SrMgGe (strontium magnesium germanide) (space group Pnma, orthorhombic), (001) surface, film 16.9 angstroms in thickness by PET-MAD-S 1.6 (machine-learned potential) → surface energy σ 0.79 J/m2
TiOsIrGa intermetallic (space group F-43m, cubic) by r²SCAN → net magnetic moment μ 0.00 μB/atom
IrC6N6H3 (space group P-31m) by PBEsol (remark: without LO-TO splitting) → highest phonon wavenumber at q = 0 (without LO–TO splitting) 2316 cm^-1
Nb3Te0.75Sb0.25 (space group Pm-3n, cubic), random-alloy phase by r²SCAN → volume 18.3 Å³/atom
Mg8ZnIn5 intermetallic (space group I-4, tetragonal) by r²SCAN → width of the hyperbolic frequency range 0.00 eV, average interband ε₂ between 800 and 2500 nm 85
Ti2HfS4Se2 (space group Cm, monoclinic), 2 GPa by rev-vdW-DF2 → volume 19.8 Å³/atom
Gd2S3-type Y2O3, yttrium-site manganese, 4c site (0.26, 0.25, 0.95) by r²SCAN with HSE06 band edges (remark: further charges may be stable) → ε(+3/+2) − Ev 0.39 eV, Ec − ε(+3/+2) 3.89 eV, ε(+2/+1) − Ev 1.05 eV, Ec − ε(+2/+1) 3.22 eV, ε(+1/0) − Ev 1.92 eV, Ec − ε(+1/0) 2.36 eV
TaWGaB2 (space group Pmmn), (001) surface by r²SCAN (remark: on (001), with the saddle 0.07 eV below the gas) → dissociative adsorption barrier of gas-phase H2O (r2SCAN) 0.00 eV
MnP-type PdGe (space group Pnma, orthorhombic) by HSEsol → lattice parameter along the a axis 5.713 angstrom, b lattice parameter 3.534 angstrom, c 6.161 angstrom [measured: a = 5.782, b = 3.481, c = 6.259 Å (diffraction, on the paper's own axes)]
Zr4NiGa intermetallic (space group I422, tetragonal) by MACE-MPA-0 (machine-learned potential) → lowest zone-centre optic mode frequency (negative when imaginary) 58.81 cm^-1
SrFe2AsN (space group Cmcm, orthorhombic) by r²SCAN+SOC → MCA constant 2.27 MJ/m³, magnetic anisotropy energy (MAE) 0.55 meV per magnetic atom
Cs3AuGe4 (cesium gold germanide) (space group Pmmn, orthorhombic), electrons in the conduction band by r²SCAN+SOC (remark: The undoped crystal's own electrons and holes change the coefficient by 10 μV/K or more up to 10¹⁸ per cm³ at 900 K, and the second set's often at heavier doping and lower temperature too. Those values hang on the gap, and on giving electrons and holes the same relaxation time. r2SCAN usually makes a gap too narrow. HSE06 gives these bands a gap of 1.24 eV) → maximum power factor per unit relaxation time (PF/τ) at 300 K 7.7 ×10¹⁰ W/(m K² s), maximum power factor per unit relaxation time (PF/τ) at 600 K 17 ×10¹⁰ W/(m K² s), maximum power factor per unit relaxation time (PF/τ) at 900 K 27 ×10¹⁰ W/(m K² s)
Cu3Ag intermetallic (space group P2_1/m, monoclinic) by r²SCAN → shear modulus G 28.5 GPa, Young's modulus (Y) 80.1 GPa, Poisson ratio (ν) 0.40, D_calc 9.56 g/cm3, bulk modulus B 138 GPa, A^U 18
Hf2Zn (space group I4/mmm) by HSE06 → D(E) averaged from about 0.2 eV below to about 0.2 eV above EF 0.538 states/eV per atom, Fermi-surface average of vF 4.933 10⁵ m/s
Pm-3m Cu3Au(100) on P-1 Nb2Se9(001) by r²SCAN+rVV10 → minimum distance across the interface d_min 2.35 angstrom, interface dipole potential step ΔV -0.65 eV
HgP2 (mercury phosphide) (space group Pna2_1, orthorhombic) by HSE06 → computed bandgap energy 1.92 eV
Ni3PdSi4 (nickel palladium silicide) (space group P2_1/m, monoclinic) by r²SCAN → plasma frequency 5.0 eV, Fermi-surface rms of the electron group velocity 0.68 ×10⁶ m/s, Fermi-level density of states g(EF) summed over spin 0.27 per eV per atom, total e–ph coupling constant 0.29, transport electron-phonon coupling constant 0.33, phonon energy at 50% of the integrated transport EPC strength λtr 19 meV
C10H11N3O2S (space group Cc, monoclinic) by r²SCAN+rVV10 → hull distance 223 meV per atom, E_coh per atom 4.83 eV atom⁻¹, D_calc 1.51 g/cm3
MgSnSi2O7 (space group C2, monoclinic) by HSE06 → computed bandgap energy 5.51 eV
RbTe6 (rubidium telluride) (space group C2/c, monoclinic) by r²SCAN+rVV10 → volume 35.8 Å³/atom
BaYCuTe2S (space group Cmcm, orthorhombic) by r²SCAN+rVV10 → density of states effective mass for electrons 0.47 m0, effective density of states in the conduction band at 300 K 8.2e+18 per cm³, energy difference between the first and second conduction bands 0.60 eV, effective mass of a hole (m*h) 0.56 m0, mh* (DOS) 0.71 m0, Nv at 300 K 1.5e+19 per cm³
GaAlAsSb (space group R3m, rhombohedral) by optB88-vdW → heat of formation -0.30 eV atom⁻¹
CuNiMnSe3 (copper nickel manganese selenide) (space group P2_1/m, monoclinic) by r²SCAN+SOC → μ_orb of Cu (spins ∥ [1 0 0.72]) 0.004 μB, μ_orb of Ni (spins ∥ [1 0 0.72]) 0.065 μB, μ_orb of Cu (spins ∥ [1 0 −0.69]) 0.003 μB, μ_orb of Ni (spins ∥ [1 0 −0.69]) 0.055 μB
La3Ni4Cu2 intermetallic (space group C2/m, monoclinic) by r²SCAN → intraband plasma frequency 3.07 eV, root-mean-square Fermi velocity 2.99 ×10⁵ m/s, electrical resistivity times electron MFP 16.7 ×10⁻¹⁶ Ω m², minimum plasma frequency 2.50 eV, largest intraband plasma frequency 3.75 eV, ρ × λ (best axis) 11.8 ×10⁻¹⁶ Ω m²